TiNF (I41md) by r²SCAN -> volume 12.4 Å^3/atom
Rh2Ga9 (Pc, no. 7) by r²SCAN -> volume 16.3 Å^3/atom [observed: volume 16.40 Å³/atom (diffraction)]
InGa3AsP3 (Pmm2, no. 25) by HSE -> volume 22.2 Å^3/atom
PtIn3 (P42/mnm, no. 136) by GGA-PBE -> volume 24.9 Å^3/atom
Li2HfV2O5 (C2/c, no. 15) by r²SCAN -> volume 9.6 Å^3/atom
Al4PAsSb2 (I-42m, no. 121) by MS2 -> volume 25.3 Å^3/atom
rock-salt RbI (Fm-3m) by PBE+D3 -> volume 52.0 Å^3/atom [observed: volume 49.21 Å³/atom (diffraction)]
Ba2PrNbO6 (P21/c) by r²SCAN -> volume 16.1 Å^3/atom [observed: volume 15.77 Å³/atom (diffraction)]
Ca2MgC3N6 (C2/m, no. 12) by GGA-PBEsol -> volume 13.0 Å^3/atom
lanthanum iodide (LaI3) (P63/m, no. 176) by r2SCAN+rVV10 -> volume 39.4 Å^3/atom
Ga3NP2 (Imm2, no. 44) by PET-OMat-S (machine-learned potential) -> volume 17.4 Å^3/atom
LiIrGa2 (P4/mmm) by r²SCAN -> volume 13.9 Å^3/atom [observed: LiIrGa2 (Fm-3m): volume 13.53 Å³/atom (diffraction)]
2H-tantalum disulfide by vdW-DF3-opt2 -> volume 18.9 Å^3/atom [observed: volume 19.18 Å³/atom (diffraction)]
magnesium tellurite (MgTeO3) (P63mc, no. 186) by GGA-PBE -> volume 15.4 Å^3/atom
β-lithium antimonide, -1.6% (001) biaxial strain by CHGNet 0.3.0 (machine-learned potential) -> volume 17.8 Å^3/atom [observed: unstrained Li3Sb (Fm-3m): volume 17.75 Å³/atom (diffraction)]
Al2Pd3 (I4/mmm, no. 139) by GGA-PBE -> volume 14.7 Å^3/atom
HgFe2S2 (I4/mmm, no. 139) by GGA-PBEsol -> volume 19.0 Å^3/atom
LuScS2 (I41/amd, no. 141) by r²SCAN -> volume 18.5 Å^3/atom
rock-salt calcium telluride (Fm-3m, no. 225) by PBE+D3(BJ) -> volume 31.2 Å^3/atom [observed: volume 31.93 Å³/atom (diffraction)]
YCu2O4 (I41/a) by GGA-PBE -> volume 11.2 Å^3/atom
Lu2Cd3Sn3 (R-3m, no. 166) by LDA -> volume 21.8 Å^3/atom
HfTiTaNbN4 (P2, no. 3), 2/2 superlattice by r²SCAN -> volume 10.7 Å^3/atom
tetragonal barium tungstate by LDA -> volume 15.8 Å^3/atom
Ti2Nb2Sn (R-3m) by r²SCAN -> volume 18.2 Å^3/atom
Sr2Sn (Pnma, no. 62) by PET-OMAD-S (machine-learned potential) -> volume 36.5 Å^3/atom [observed: volume 37.94 Å³/atom (diffraction)]
Ti2N2IBr (Pmmn, no. 59) by r2SCAN+D4 -> volume 19.7 Å^3/atom
Hg2SnSe4 (I-42m, no. 121) by HSE -> volume 30.3 Å^3/atom [observed: Hg2SnSe4 (I-4): volume 27.55 Å³/atom (diffraction)]
TlBeF3 (P-62m, no. 189) by r2SCAN+rVV10 -> volume 16.2 Å^3/atom
ZrO2 (P42/nmc), +2% biaxial strain in the (001) plane by GGA-PBEsol -> volume 11.5 Å^3/atom [observed: unstrained ZrO2 (P42/nmc): volume 11.13 Å³/atom (diffraction)]
phenakite-type lithium zinc phosphate by r²SCAN -> volume 11.6 Å^3/atom [observed: volume 11.61 Å³/atom (293 K, diffraction)]
Sm7Cd6Si2 (Cmmm, no. 65) by r²SCAN -> volume 26.1 Å^3/atom
Zr2Ni (I4/mcm), +1.2% uniaxial strain along [100] by EAM (force field) -> volume 17.8 Å^3/atom [observed: unstrained Zr2Ni (I4/mcm): volume 18.47 Å³/atom (diffraction)]